DFT results

compound, symmetry, measured, functional, result
K8PaO6, R-3, -, r²SCAN+rVV10, interband ε2 (3 eV) 0.90; interband ε2 (5 eV) 2.0
S, P3221, S (Fddd): volume 25.78 Å³/atom (diffraction), optB88-vdW, volume 24.2 Å³/atom
C12H8F2N2O2, P-1, -, r²SCAN+rVV10 shifted to the HSE06 gap, onset of direct absorption at 1 per μm 3.02 eV; calculated onset above band gap 0.02 eV; onset of direct absorption at 10 per μm 3.43 eV; direct absorption at 589 nm 0.00 per μm; efficiency of an ideal solar cell 0.5 μm thick by direct absorption 4.2 %
Y3Zn2Si4, C2/m, -, r2SCAN, volume 19.1 Å³/atom